r2SCAN with HSE06 band edges gives a Ti₂AlN contact to AlN(0001) (remark: this method failed its lab check) an electron barrier of 3.88 eV and a hole barrier of 1.73 eV.
r2SCAN with HSE06 band edges gives interstitial Mo in MoO3 (Pna21) (in the growth that favours it most) (remark: further charges may be stable) a formation energy with Fermi level at valence band top (charge +6) of -11.98 eV.
DFT (r2SCAN) gives Y3AgSnS7 (P63) a shear modulus of 25.5 GPa, a Young's modulus of 66.7 GPa, a Poisson ratio of 0.31, a density of 4.59 g/cm³, a hydrostatic bulk modulus of 57.9 GPa and a universal anisotropy index of 0.39.
r2SCAN with HSE06 band edges predicts that P-site S in HgP₂ (P4₃2₁2, tetragonal) (8b lattice site, (x, y, z) = (0.02, 0.02, 0.63), growth limit where this defect forms most easily) has a formation energy with Fermi level in mid gap of 0.71 eV.
DFT (r2SCAN) gives In₇GeIrO₈ (F-43m, cubic) a largest longitudinal e of 0.55 C/m², a largest longitudinal d of 7.0 pC/N, a largest shear d of 12.1 pC/N, a size of hydrostatic d of 0.0 pC/N, a largest longitudinal g of 46.0 mV m/N and a largest thickness coupling k2 of 1.1 %.
DFT (r2SCAN) predicts that CaCoIrB₂ (I-4m2, tetragonal) has a field gradient Vzz (Ca) of -3.45 ×10²¹ V/m², a field gradient's asymmetry (Ca) of 0.00, a quadrupole coupling size (Ca) of 3.40 MHz, a highest NQR line (Ca) of 0.729 MHz and a field gradient's asymmetry (Co) of 0.00.
r2SCAN+U predicts that Co₃(AsO₄)₂ (I-4, tetragonal) has an energy above hull of 13 meV/atom and a density of 5.12 g/cm³. Measurements on Co3(AsO4)2 (P21/c) find a density of 5.2 g/cm³ (single crystal, X-ray density, X-ray diffraction).
hybrid DFT (HSE06) predicts that TiPtNiZn (I-4m2, tetragonal) has a lowest optical phonon at the zone centre (negative if imaginary) of 138.5 cm⁻¹.
r2SCAN+rVV10 predicts that orthorhombic NiGe(101) on cubic CdSe(110) has a shortest distance across of 2.37 Å and an interface dipole of -0.284 eV.
r2SCAN + spin-orbit coupling gives holes in ilmenite-type MgGeO3 (R-3) a Seebeck coefficient at 900 K (doping 1e+18 per cm³) of 912 μV/K, a Seebeck coefficient at 900 K (doping 1e+19 per cm³) of 714 μV/K, a Seebeck coefficient at 900 K (doping 1e+20 per cm³) of 516 μV/K and a Seebeck coefficient at 900 K (doping 1e+21 per cm³) of 319 μV/K.
hybrid DFT (HSE06) gives S-site N in ZrP₂S₆ (P4₂/m, tetragonal) (Wyckoff position 8k (0.21, 0.31, 0.18)) a transition level above valence band (+1/-1) of 0.71 eV and a transition level below conduction band (+1/-1) of 1.79 eV.
DFT (r2SCAN) gives Mg₃Pd₂Al₉ (Immm, orthorhombic) a mean Bader charge (Mg) of 1.58 e, a mean Bader charge (Pd) of -2.50 e and a mean Bader charge (Al) of 0.03 e.
r2SCAN + spin-orbit coupling gives p-type transport in La₃BO₃N₂ (Pnma, orthorhombic) a Seebeck coefficient at 600 K (doping 1e+18 per cm³) of 662 μV/K, a Seebeck coefficient at 600 K (doping 1e+19 per cm³) of 464 μV/K, a Seebeck coefficient at 600 K (doping 1e+20 per cm³) of 270 μV/K and a Seebeck coefficient at 600 K (doping 1e+21 per cm³) of 102 μV/K.
HSE06 + spin-orbit coupling gives electrons in Li8CeO6 (R-3) (remark: The electrons are so heavy that they may hop rather than move in bands, which the calculation assumes) a highest power factor over relaxation time (300 K) of 0.19 ×10¹⁰ W/(m K² s), a highest power factor over relaxation time (600 K) of 0.17 ×10¹⁰ W/(m K² s) and a highest power factor over relaxation time (900 K) of 0.21 ×10¹⁰ W/(m K² s).
optB88-vdW gives MoTeS₄ (P2/m, monoclinic) (+2% biaxial strain parallel to (100)) a density of states within about 0.2 eV of the Fermi level of 0.326 states/eV per atom, a spin polarisation near the Fermi level of 53.49 % and a largest spin moment on one atom of 1.702 μB.
DFT (r2SCAN) gives HfCoRhSn (F-43m, cubic) a states at the Fermi level of 0.15 per eV per atom.
r2SCAN+rVV10 predicts that Tl2Ga2Te3 (C2/m) has a states at Fermi level with spin-orbit coupling of 0.02 per eV per atom.
DFT (r2SCAN) gives MoNi₆Au (P4/mmm, tetragonal) a nearest neighbours (Mo–Ni) of 2.50 Å, a nearest neighbours (Ni–Ni) of 2.50 Å and a nearest neighbours (Ni–Au) of 2.56 Å.
hybrid DFT (HSE06) gives MgSnN2 (Pna21) an electronic permittivity of 5.18, a refractive index of 2.28, a birefringence of 0.066, a reflectance below the gap of 0.152 and an electronic polarisability of 7.74 Å³ per formula unit.
AM05 gives AgAsSe2 (R-3m) a volume of 20.6 Å³ per atom. When it is measured, the volume is 22.54 Å³/atom (diffraction).
PBE0 predicts that a defect pair of O-site F and O-site F in wurtzite BeO (P6₃mc, hexagonal) has a binding energy (positive if they attract) (F_O(+1) + F_O(+1) → F_O–F_O(+2)) of -0.72 eV, a binding energy (positive if they attract) (F_O(-1) + F_O(+1) → F_O–F_O(0)) of 1.43 eV and a binding energy (positive if they attract) (F_O(-1) + F_O(-1) → F_O–F_O(-2)) of 0.60 eV.
DFT (r2SCAN) predicts that NbPtAu (Cmcm, orthorhombic) has a field gradient's asymmetry (Nb) of 0.77.
HSE06+D3 predicts that c-BAs has a calculated band gap of 1.79 eV. In experiments on it, the band gap is 1.82 eV (cubic (zinc blende), single crystal, 300 K, UV-visible absorption).
r2SCAN+rVV10 with HSE06 band edges predicts that interstitial Ba in rock-salt BaSe (Fm-3m) (in the growth that favours it most) (remark: further charges may be stable) has a formation energy with Fermi level at valence band top (charge +2) of -1.50 eV and a formation energy with Fermi level at valence band top (charge +1) of 1.07 eV.